Within PBEsol, at 300 K with vibrations, Au2TiAl (space group Fm-3m, cubic) is found to have a PBEsol volume at 300 K including vibrational effects of 16.43 Å³ per atom.
In experiments on NbSiAs (P4/nmm), the volume is 16.04 Å³/atom (diffraction). Within PBEsol, at 300 K with vibrations, NbSiAs (space group P4/nmm, tetragonal) is found to have a PBEsol volume at 300 K including vibrational effects of 15.98 Å³ per atom.
Within PBEsol, at 300 K with vibrations, cubic perovskite RbPaO3 is found to have a PBEsol volume at 300 K including vibrational effects of 16.67 Å³ per atom.
Ca2Pt3Si5 (space group Ibam) was studied in PBEsol, at 300 K with vibrations, where its PBEsol volume at 300 K including vibrational effects equals 17.17 Å³ per atom.
Within PBEsol, at 300 K with vibrations, ThPaC2 (space group R-3m, rhombohedral) is found to have a PBEsol volume at 300 K including vibrational effects of 17.27 Å³ per atom.
Within PBEsol, at 300 K with vibrations, NaTmTl4Pb2 (space group I4/mmm) is found to have a PBEsol volume at 300 K including vibrational effects of 27.21 Å³ per atom.
In2Ti3TeO12 (space group C2, monoclinic) was studied in PBEsol, at 300 K with vibrations, where its PBEsol volume at 300 K including vibrational effects equals 11.53 Å³ per atom.
Hf6OsSb2 (space group P-62m, hexagonal) was studied in PBEsol, at 300 K with vibrations, where its PBEsol volume at 300 K including vibrational effects equals 20.80 Å³ per atom.
In the lab, BaSi2 (P-3m1) shows a volume of 25.20 Å³/atom (diffraction). Within PBEsol, at 300 K with vibrations, BaSi2 (space group R-3m, rhombohedral) is found to have a PBEsol volume at 300 K including vibrational effects of 26.69 Å³ per atom.
Within PBEsol, at 300 K with vibrations, Dy2Tl5In (space group I4/mmm, tetragonal) is found to have a PBEsol volume at 300 K including vibrational effects of 25.59 Å³ per atom.
CaPd2Si2 (space group I4/mmm) was studied in PBEsol, at 300 K with vibrations, where its PBEsol volume at 300 K including vibrational effects equals 17.27 Å³ per atom.
Within PBEsol, at 300 K with vibrations, LiSmHoAl (space group F-43m, cubic) is found to have a PBEsol volume at 300 K including vibrational effects of 24.02 Å³ per atom.
Within PBEsol, at 300 K with vibrations, Lu2Se3 (space group Fddd) is found to have a PBEsol volume at 300 K including vibrational effects of 26.30 Å³ per atom.
GaSi2As (space group P3m1, trigonal) was studied in PBEsol, at 300 K with vibrations, where its PBEsol volume at 300 K including vibrational effects equals 21.44 Å³ per atom.
ReRu (space group Pmma) was studied in PBEsol, at 300 K with vibrations, where its PBEsol volume at 300 K including vibrational effects equals 13.97 Å³ per atom.
CaAlAcO4 (space group I4mm, tetragonal) was studied in PBEsol, at 300 K with vibrations, where its PBEsol volume at 300 K including vibrational effects equals 12.75 Å³ per atom.
LaFePO (space group P4/nmm, tetragonal) was studied in PBEsol, at 300 K with vibrations, where its PBEsol volume at 300 K including vibrational effects equals 15.92 Å³ per atom.
PaIr2P2 (space group P-3m1) was studied in PBEsol, at 300 K with vibrations, where its PBEsol volume at 300 K including vibrational effects equals 17.07 Å³ per atom.
DyMg5CuAg3 (space group R3m, rhombohedral) was studied in PBEsol, at 300 K with vibrations, where its PBEsol volume at 300 K including vibrational effects equals 19.42 Å³ per atom.
LaRu2P2 (space group I4/mmm, tetragonal) was studied in PBEsol, at 300 K with vibrations, where its PBEsol volume at 300 K including vibrational effects equals 17.17 Å³ per atom.
HfZr4C5 (space group I4/m, tetragonal) was studied in PBEsol, at 300 K with vibrations, where its PBEsol volume at 300 K including vibrational effects equals 12.73 Å³ per atom.
Within PBEsol, at 300 K with vibrations, La3Lu (space group Pm-3m) is found to have a PBEsol volume at 300 K including vibrational effects of 32.75 Å³ per atom.
Within PBEsol, at 300 K with vibrations, LiHg2Cd (space group Cmcm, orthorhombic) is found to have a PBEsol volume at 300 K including vibrational effects of 20.08 Å³ per atom.
AgZnIn4 (space group I422) was studied in PBEsol, at 300 K with vibrations, where its PBEsol volume at 300 K including vibrational effects equals 22.14 Å³ per atom.